Formula; Space group; Case; Method; Remark; Result; measured
Zr2TcTl; P4/mmm; -; DFT-r2SCAN; -; "main component V_zz of the EFG tensor at Zr 1.73 ×10²¹ V/m²; zirconium electric field gradient (EFG) asymmetry parameter 0.00; size of the Zr NMR quadrupolar coupling C_Q 7.37 MHz; maximum zirconium nuclear quadrupole resonance (NQR) frequency 2.21 MHz; main component V_zz of the EFG tensor at Tc 9.24 ×10²¹ V/m²; technetium electric field gradient (EFG) asymmetry parameter 0.00"; -
molybdenum; -; under biaxial strain of +1.6% in the (110) plane, other dimensions fixed; PBEsol+DMFT; -; theoretical band gap 0.00 eV; unstrained Mo (Im-3m): band gap 0 eV (a metal, no gap)
AsHfMo; P-62m; -; DFT-r2SCAN; -; "plasma frequency 2.4 eV; rms Fermi velocity √⟨v_F²⟩ 0.32 ×10⁶ m/s; density of states at the Fermi level for both spins 0.38 per eV per atom; electron–phonon mass-enhancement parameter λ 0.36; electron-phonon coupling parameter for transport 0.36; phonon energy ħω where cumulative λ_tr(ω) reaches λ_tr/2 18 meV"; -
MgPb5SSe5; P2/m; under biaxial strain of +1.5% in the (001) plane; DFT-r2SCAN; -; theoretical minimum vertical band gap 0.700 eV; -
Au6LaY2; Immm; -; DFT-r2SCAN; -; "unscreened plasma energy of the conduction electrons 3.89 eV; smallest principal value of unscreened ħω_p 3.33 eV; lowest plasmon excitation energy 10.35 eV; −ε_1/ε_2 at 633 nm 0.39; solar energy absorption of an opaque layer 42 %; fraction of daylight transmitted by a 10-nm-thick film 39 %"; -
zinc cobaltite; Fd-3m; based on the r²SCAN + U crystal structure; HISS; -; theoretical smallest direct gap 5.20 eV; ZnCo2O4 (Fd-3m): band gap 1.3 eV (film, x-ray photoemission and absorption with optical spectroscopy)
Al3CoPt2; P4/mmm; +0.75% [110] uniaxial strain; DFT (LDA); -; electronic DOS in a window of about ±0.2 eV centered on the Fermi energy 0.580 states/eV per atom; -
U2ScB6C3; P6/mmm; -; DFT-r2SCAN; -; "nearest-neighbour bond length d(B–C) 1.49 Å; nearest-neighbour bond length d(Sc–B) 2.47 Å; nearest-neighbour bond length d(U–C) 2.55 Å"; -
LaMg4Sn2; P42/mnm; 119Sn Mössbauer spectrum; DFT-r2SCAN; -; "Sn Mössbauer shift δ (w.r.t. CaSnO3 or SnO2) 1.89 mm/s; QS(Sn) -0.73 mm/s; main component V_zz of the EFG tensor at Sn 8.73 ×10²¹ V/m²; tin electric field gradient (EFG) asymmetry parameter 0.13"; -
Ti2TaVC4; R-3m; -; MACE-MPA-0 (machine-learned potential); -; "elastic stiffness coefficient c44 234.9 GPa; Poisson's ratio ν_H in the Hill approximation 0.223; longitudinal acoustic velocity (polycrystalline average) 8.744 km s⁻¹; polycrystalline transverse sound velocity 5.220 km s⁻¹; elastic-constant Debye temperature T_D 795.9 K"; -
Ca2Mg6N6Zn; P63/mmc; point defect He_i; DFT-r2SCAN; -; "binding energy of a single interstitial He atom -1.04 eV; relaxation volume of one He interstitial 2.3 Å3; He-induced change in net cell magnetic moment (one atom added) 0.00 μB"; -
a-Si–N–H (49 at.% Si, 11 at.% N and 40 at.% H, density 1.806 g/cm³); -; -; r²SCAN+rVV10; "a learned potential made the glass; this method failed its lab check; its conductivities tend to be low"; "κ_AF(100 K) 0.259 W m⁻¹ K⁻¹; κ_AF(150 K) 0.330 W m⁻¹ K⁻¹; κ_AF(200 K) 0.375 W m⁻¹ K⁻¹; κ_AF(250 K) 0.405 W m⁻¹ K⁻¹; κ_AF(400 K) 0.452 W m⁻¹ K⁻¹; κ_AF(500 K) 0.467 W m⁻¹ K⁻¹"; -
Cu2O8Ti3; C2/m; (110)-oriented surface, top layer O, then O and Cu, from the bulk band edges; DFT-HSE06; -; conduction band minimum below the vacuum level 4.75 eV; -
Cl10K4ORe2; I4/mmm; -; r²SCAN+rVV10; -; max. atomic-sphere spin moment m_s 1.05 μB; -
AgFePt2; R-3m; -; r²SCAN + spin-orbit coupling; -; "magnetocrystalline anisotropy energy -0.44 meV per magnetic atom; μ₀M_spin 0.73 T"; -
ordered Cd0.25Hg0.75S0.5Te0.5; R3m; -; MACE-MPA-0 (machine-learned potential); -; volume 32.0 Å³/atom; -
Nb3Mo3CuAl; R3; -; DFT-PBEsol; -; "electronic DOS in a window of about ±0.2 eV centered on the Fermi energy 1.075 states/eV per atom; shear modulus (VRH average) 83.62 GPa; Young's modulus (Voigt–Reuss–Hill average) 221.2 GPa; elastic stiffness coefficient c11 313.5 GPa; elastic stiffness coefficient c12 142.8 GPa; elastic stiffness coefficient c13 165.7 GPa"; -
AgCuIn2Se4; I-42m; -; r²SCAN + spin-orbit coupling; The undoped crystal's own electrons and holes change the coefficient by 10 μV/K or more up to 10¹⁹ per cm³ at 300 K, up to 10²⁰ at 600 K and up to 10²⁰ at 900 K, and the second set's often at heavier doping and lower temperature too. Those values, of which some even have their sign reversed, hang on the gap, and on giving electrons and holes the same relaxation time. r2SCAN usually makes a gap too narrow. HSE06 gives these bands a gap of 0.59 eV; "thermoelectric power of the undoped crystal at room temperature with density-of-states scattering -51 uV/K; thermoelectric power of the undoped crystal at 600 K with density-of-states scattering -35 uV/K; thermoelectric power of the undoped crystal at 900 K with density-of-states scattering -31 uV/K"; -
AsNiSn; P21/c; -; DFT-r2SCAN; -; "main component V_zz of the EFG tensor at Ni -2.60 ×10²¹ V/m²; nickel electric field gradient (EFG) asymmetry parameter 0.30; size of the Ni NMR quadrupolar coupling C_Q 10.2 MHz; maximum nickel nuclear quadrupole resonance (NQR) frequency 5.16 MHz; main component V_zz of the EFG tensor at Sn -9.23 ×10²¹ V/m²; tin electric field gradient (EFG) asymmetry parameter 0.46"; -
AsS3Se2Th6; C2/m; -; DFT-r2SCAN; -; "number of 6d electrons per thorium atom in filled states 2.7; number of 5f electrons per thorium atom in filled states 0.6; DOS-weighted average of E − E_F over occupied Th 5f states -1.95 eV; number of 4s electrons per arsenic atom in filled states 1.4; DOS-weighted average of E − E_F over occupied As 4s states -11.25 eV; number of 4p electrons per arsenic atom in filled states 3.6"; -
Cd5PbSe6; C2/m; in the unit cell of PbSn5Se6; DFT-PBEsol; doubtful: a control may not isolate what it is meant to, or may not be quite as described; softest optical mode frequency at q = 0 (negative if unstable) -39.21 cm⁻¹; -
Al2MgMnRh4; P4/mmm; -; DFT-r2SCAN; -; N(E_F) 0.40 per eV per atom; -
ordered AgIn0.5Al0.5O2; P-3m1; -; PBEsol, with the gap widened to HSE06's; -; "electronic dielectric constant with a scissor shift to the HSE06 band gap 5.0; ε_static (E_g widened to the HSE06 value) 9.4"; -
elemental silicon; -; point defect Ru_i, in the growth regime where the defect forms most readily; r²SCAN with HSE06 band edges; -; "E_f(q = +2, E_F = E_VBM) 3.09 eV; E_f(q = +1, E_F = E_VBM) 3.04 eV; E_f(q = 0, E_F = E_VBM) 3.31 eV; E_f(q = -1, E_F = E_VBM) 4.38 eV; E_f(q = -2, E_F = E_VBM) 5.84 eV"; -
Al8Ga2Pd3; Cmmm; -; DFT-r2SCAN; -; "nearest-neighbour bond length d(Ga–Al) 2.55 Å; nearest-neighbour bond length d(Pd–Al) 2.55 Å"; -
Sr0.5Ca0.5ZrO3/Ca0.5Pb0.5ZrO3, coherently strained to (001)-oriented KTaO3; -; -; a dielectric-dependent hybrid + spin-orbit coupling; -; "hole barrier from Sr0.5Ca0.5ZrO3 into Ca0.5Pb0.5ZrO3 -1.53 eV; theoretical bandgap of Sr0.5Ca0.5ZrO3 5.98 eV; theoretical bandgap of Ca0.5Pb0.5ZrO3 4.30 eV"; -
CaMoO6Y2; P1; -; r²SCAN+U; -; E_form -3.23 eV/atom; -
GaPdSrZn2; Imm2; -; DFT-r2SCAN; -; "main component V_zz of the EFG tensor at Sr -1.47 ×10²¹ V/m²; strontium electric field gradient (EFG) asymmetry parameter 0.44; size of the Sr NMR quadrupolar coupling C_Q 10.8 MHz; maximum strontium nuclear quadrupole resonance (NQR) frequency 1.78 MHz; main component V_zz of the EFG tensor at Pd 6.56 ×10²¹ V/m²; palladium electric field gradient (EFG) asymmetry parameter 0.07"; -
V2Fe3; I4/mmm; -; DFT-r2SCAN; -; "imaginary part of the interband dielectric function at 3 eV 26; imaginary part of the interband dielectric function at 5 eV 8.5"; -
Cr6Rh5Pt; Immm; -; DFT-r2SCAN; -; E_form -0.21 eV/atom; -
ordered Ga0.5Al1.5NSb; P3m1; -; PET-OMat-S (machine-learned potential); -; volume 18.3 Å³/atom; -
PtSr; Cmcm; -; DFT-r2SCAN; -; "spectral reflectance R(λ) at 450 nm 45 %; spectral reflectance R(λ) at 550 nm 40 %; spectral reflectance R(λ) at 633 nm 41 %; spectral reflectance R(λ) at 650 nm 41 %"; -